Computed values

r2SCAN+rVV10 predicts that Ba3P2S8 (P-3m1) has an energy spacing of the two uppermost valence bands of 0.23 eV.

DFT (r2SCAN) predicts that O33Ta12W (C2) has an upper bound on the polarization switching barrier of 83.6 meV atom⁻¹, an upper limit on the depth of the polar energy well of 83.6 meV atom⁻¹, an upper bound on the theoretical polarization switching field of 127 MV/cm and an energy difference ΔE (non-polar reference minus polar structure) of 83.6 meV atom⁻¹.

DFT (r2SCAN) gives the 119Sn Mössbauer effect in GaLaSn2 (P4/mmm) a Sn Mössbauer isomer shift with respect to CaSnO3 or SnO2 of 2.36 mm/s, a ΔEQ(Sn) of -1.40 mm/s, an electric field gradient Vzz at Sn of 15.9 ×10²¹ V/m² and an asymmetry parameter of the electric field gradient at Sn of 0.62.

DFT (r2SCAN) predicts that the (100) surface plane of tetragonal barium titanate (P4mm) (a half-occupied layer of TiO2 termination above BaO, from the bulk band edges) has a conduction band minimum below the vacuum level of 3.65 eV. In experiments on BaTiO3 (P4mm), the surface electron affinity is 3.82 eV.

DFT (r2SCAN) gives Ti2Pd2Zn (P4/mbm) a V/N of 16.0 Å^3/atom.

r2SCAN+rVV10, harmonic gives SbSc4Te3 (P63/mmc) (element: Te) a square root of the one-axis MSD of tellurium atoms at 298 K from vdW-corrected r²SCAN of 0.0837 Å.

rev-vdW-DF2 predicts that CsS2Sb (P21/c) has an a of 7.557 Å, a length of lattice vector b of 9.747 Å, a length of lattice vector c of 7.169 Å and a β of 102.38 deg. In experiments on it, a = 7.715, c = 7.059 Å (structure determination, on the paper's own axes).

MS-PBEl predicts that ordered VGe0.5Si1.5 (Amm2) has an electronic density of states near the Fermi level (within about 0.2 eV) of 0.410 states/eV per atom.

r2SCANh gives Ni2O6SbSc (R3) (-1% biaxial strain in the (11-20) plane) (remark: not the ground state) a theoretical Eg of 3.90 eV.

r2SCAN+rVV10 predicts that cubic Ir (100) deposited on cubic BaZrO3 (100) (remark: this method failed a lab check: work of separation) has a work of separation of 1.80 J/m².

r2SCAN+U+rVV10 predicts that NiTeF2 (R-3m) has a μ0M of 0.31 T and a spin polarization at EF of 1 %.

r2SCAN with HSE06 band edges predicts that a N-on-Mo antisite defect in layered hexagonal MgMoN2 (in the growth that favours it most) has a midgap formation energy of 8.24 eV.

r2SCAN+rVV10 shifted to the HSE06 gap predicts that C13H10N4O4 (P-1) has a theoretical absorption onset relative to the band gap of 0.03 eV, a lowest photon energy with direct absorption coefficient α_dir ≥ 10 μm⁻¹ of 2.79 eV, an α at 589 nm (direct transitions only) of 0.00 per μm and an ideal solar conversion efficiency of a 0.5 micron thick PV cell without phonon-assisted absorption of 7.8 %.

vdW-DF-cx predicts that NdCI (C2/m) has a theoretical density of 5.95 g/cm3, an E_compound − E_competing phases of 8 meV atom⁻¹ and a density of states at the Fermi level of 0.24 per eV per atom.

DFT (r2SCAN) predicts that Mg3PdZn2 (P4/mmm) has a bare intraband plasma frequency ħω_p of 7.19 eV, a lowest principal unscreened plasma frequency of 6.45 eV, a lowest plasmon frequency of 12.63 eV, a plasmonic figure of merit −ε′/ε″ at 633 nm of 2.2, an absorptance averaged over the solar spectrum in the opaque limit of 18 % and a daylight transmittance of a 10 nm film of 25 %.

DFT (r2SCAN) predicts that NiSn2Ta6 (P-62m) has a bare intraband plasma frequency ħω_p of 2.51 eV, a lowest principal unscreened plasma frequency of 1.98 eV, a lowest plasmon frequency of 19.45 eV, an absorptance averaged over the solar spectrum in the opaque limit of 44 %, a daylight transmittance of a 10 nm film of 19 % and a width of the hyperbolic frequency range of 0.00 eV.

r2SCAN+rVV10 predicts that CsNa4Cu3Cl12 (Im-3) has a magnetic moment per atom of 0.03 μB per atom.

r2SCAN+rVV10 predicts that tetragonal Ti3Ge (110) deposited on orthorhombic Si2N2O (110) (remark: this method failed a lab check: work of separation) has a work of separation of 2.74 J/m².

DFT (r2SCAN) predicts that CsF6HgRb2 (P21/c) has a distance to the convex hull of 20 meV atom⁻¹, an atomization energy per atom of 3.10 eV/atom, a theoretical density of 4.72 g/cm3 and a formation energy with SOC of -2.315 eV/atom.

hybrid DFT (HSE06) gives Li2YBiTe4 (P2/m) a theoretical Eg of 1.79 eV.

hybrid DFT (HSE06) gives the (100) surface plane of barium indate (Pmm2) (In2O3 termination above Ba2O2, from the bulk band edges) a conduction band minimum below the vacuum level of 3.78 eV.

DFT (r2SCAN) predicts that CaZn3In (Cmme) has an elastic constant C11 of 91.0 GPa, an elastic constant C12 of 49.3 GPa, an elastic constant C13 of 35.2 GPa, an elastic constant C22 of 92.7 GPa, an elastic constant C23 of 48.8 GPa and an elastic constant C33 of 87.1 GPa.

DFT (r2SCAN) gives amorphous Si0.7In0.3O1.85 on 4H-SiC (remark: a learned potential made the glass) a volumetric mass density of the gate dielectric of 3.319 g/cm3 and an optical dielectric constant of the insulator of 2.547.

r2SCAN+rVV10 gives P2S6Sn (R3) an average on-site IFC (Sn) of 161 N/m, an average on-site IFC (P) of 369 N/m and an average on-site IFC (S) of 154 N/m.